Simulation summary

| formula | symmetry | case | theory | remark | result | experiment |
|---|---|---|---|---|---|---|
| KMgBi | P4/nmm | T = 300 K | r²SCAN+rVV10 | - | a-axis lattice thermal conductivity of a single 100 nm grain 2.8 W m⁻¹ K⁻¹; intragranular κ_lat along the b axis (grain size 100 nm) 2.8 W m⁻¹ K⁻¹; c-axis κph within one 100 nm crystallite 0.78 W m⁻¹ K⁻¹ | - |
| Na₄Cu(P₃O₉)₂·4H₂O | P-1 | - | r²SCAN | - | average volume per atom 10.8 A^3/atom | volume 11.05 Å³/atom (diffraction) |
| NiCu₄ | I4/mmm | - | r²SCAN | - | formation energy from the elements 0.02 eV/atom | - |
| orthorhombic GeAsSe (001)/β-TeO₃ (01-12) interface | - | - | r²SCAN+rVV10 | - | ideal work of separation 0.98 J/m^2; shortest nearest-neighbor distance across the interface 1.78 Å; interface dipole -3.18 eV | - |
| Cd₄Te₃Se | P-43m | - | AMSET without the carriers' screening of phonons (r²SCAN's bands fitted to HSE06's, with spin-orbit coupling) | - | thermoelectric power from AMSET for 10¹⁹ electrons/cm³ at 900 K -172 uV/K; intrinsic electron–polar-phonon scattering rate at 900 K 97.8 per ps; Fröhlich scattering fraction for electrons in the impurity-free crystal at 900 K 95 % | - |
| CuPd(110) on SiO2(0001) (quartz structure) | - | - | r²SCAN+rVV10 | this method failed a lab check: a work of adhesion's change between two substrates | ideal work of separation 0.390 J/m^2; work of adhesion (lesser of the work of separation and twice the metal surface energy) 0.386 J/m^2; wetting angle 143 ° | - |
| Ta₄WMoCu₂ | Amm2 | - | HSE06 | - | computed bandgap energy 0.00 eV | - |
| TiNbMoZn | P4mm | - | r²SCAN | - | absorptive part of the interband relative permittivity at 3 eV 23; absorptive part of the interband relative permittivity at 5 eV 11 | - |
| BaAg₂SnSeS₃ | P1 | - | r²SCAN+rVV10 and r²SCAN | - | electron Fröhlich coupling constant 1.05; electron polaron binding energy Ep 23 meV; effective mass of the electron polaron 0.35 m_0; Frohlich coupling strength for holes 1.29; Eb (hole polaron) 28 meV; polaron mass for holes 0.55 m_0 | - |
| AgAlTeS | I212121 | - | r²SCAN+rVV10 | - | barycentre of the filled part of the Te 5p band referenced to the valence band edge Ev -2.45 eV; 3p orbital population per S atom (occupied states) 4.8; barycentre of the filled part of the S 3p band referenced to the valence band edge Ev -3.56 eV | - |
| Mg₂VN₃ | Cc | - | r²SCAN | - | net magnetic moment μ 0.00 μB per atom | - |
| Mg₄ZnO₅ | C2/m | substitutional fluorine on the oxygen site (FO), Wyckoff position 4i (0.4, 0, 0.1), at the chemical potential limit that most favours the defect | r²SCAN with HSE06 band edges | further charges may be stable | formation energy ΔEf with the Fermi level at the center of the bandgap 0.34 eV | - |
| Sr₃Fe₂TeO₉ | P-3m1 | - | HSE06 with independent particles | - | Abbe value based on the HSE06 electronic structure 23.9; ε∞ (HSE06-IPA) 4.00; linear absorption coefficient at a wavelength of 193 nm from HSE06 hybrid-functional bands 49.68 per μm | - |
| 15R-silicon carbide | - | substitutional phosphorus on the silicon site (PSi), 3a site (0, 0, 0.27), most favorable growth conditions for the defect | r²SCAN with HSE06 band edges | - | formation energy at the VBM for charge state +1 -1.41 eV; formation energy at the VBM for charge state 0 1.39 eV | - |
| BaSmCl₅ | C2/c | - | HSE06 | 4f levels left out | computed direct gap Eg^dir 5.39 eV | - |
| Y6AgSe4 | Cmcm | - | r²SCAN+rVV10 | - | average volume per atom 25.1 A^3/atom | - |
| TaPt₂(110) surface | Immm | 11.4 Å thick film | GGA-PBEsol | - | mean density of states in a window of roughly ±0.2 eV centred on EF 0.497 states/eV per atom | - |
| Na₂HgGeTeSSe₂ | P1 | - | r²SCAN | - | formation energy from the elements -0.66 eV/atom | - |
| Ho2Te5 | Cmcm | - | r²SCAN+rVV10 | - | avg. Bader charge (Ho) 1.75 e; avg. Bader charge (Te) -0.70 e | - |
| KCaMoReO₈ | P2/c | - | an optimally tuned hybrid (PBE-based, with a spin-orbit correction) | - | computed optimally tuned hybrid-functional separation between the lowest direct gap and the fundamental gap 0.00 eV | - |
| interface of GaN with AlGaN (Al fraction 0.1875), coherently strained to (0001)-oriented GaN | - | - | HSE06 + SOC | this method failed a lab check: barrier for holes | band offset VBM(first layer) − VBM(second layer) 0.148 eV | - |
| amorphous tantalum bismuth oxide (Ta₀.₅₉Bi₀.₄₁O₂.₀₉) | - | - | r²SCAN+rVV10 | a learned potential made the glass; this method failed its lab check; its conductivities tend to be low | Allen–Feldman thermal conductivity κAF at T = 600 K 0.698 W m⁻¹ K⁻¹ | - |
| Mg₂ZnO₃ | Cmc2₁ | - | r²SCAN | - | shear modulus G 47.4 GPa; elastic modulus 127 GPa; Poisson's ratio σ 0.34; ρ 3.80 g cm⁻³; bulk modulus 132 GPa; universal anisotropy index (5G_V/GR + KV/KR − 6) 0.05 | - |
| YMg₄Au₂ | P4₂/mnm | - | r²SCAN | - | average volume per atom 21.5 A^3/atom | - |
| CaAl₄(112) surface | I4/mmm | - | r²SCAN | - | surface formation energy 0.74 J/m^2 | - |
| TiSTe | P-3m1 | - | r²SCAN+rVV10 | - | ρ 5.015 g cm⁻³; average nearest-neighbour interatomic distance 2.598 Å; lattice constant a 3.562 Å; c-axis lattice parameter 12.51 Å; mean distance d_avg of the 6 nearest atoms from the Ti site 2.598 Å | - |
| ScRu₂Ga | P4/mmm | - | r²SCAN | - | 4p orbital population per Ga atom (occupied states) 2.2; normalized first moment of the occupied Ga 4p projected density of states about EF -3.03 eV | - |
| GdRh | Pm-3m | - | r²SCAN | - | formation energy from the elements -0.78 eV/atom | formation enthalpy -140 kJ/mol (by direct synthesis calorimetry) |
| La₂RuGe₂ | C2/m | - | r²SCAN | - | partial DOS of La 5d states at EF per eV and La atom 0.73; partial DOS of La 4f states at EF per eV and La atom 0.071; partial DOS of Ru 4d states at EF per eV and Ru atom 0.66; partial DOS of Ge 4s states at EF per eV and Ge atom 0.026; partial DOS of Ge 4p states at EF per eV and Ge atom 0.26 | - |
| Ca3GeO | Pnma | at 300 K | r²SCAN | - | a-axis phonon thermal conductivity κph 2.9 W m⁻¹ K⁻¹; κ_lat (b axis) 2.6 W m⁻¹ K⁻¹; κph ∥ c 2.9 W m⁻¹ K⁻¹ | - |
| Y₂CoGa | P4/mmm | - | r²SCAN | - | formation energy from the elements -0.41 eV/atom | - |
| CuRhSiS₄(011) surface | Imma | terminated by half a layer of Rh over Cu, from the bulk band edges | HSE06 | - | conduction band minimum below the vacuum level 3.28 eV | - |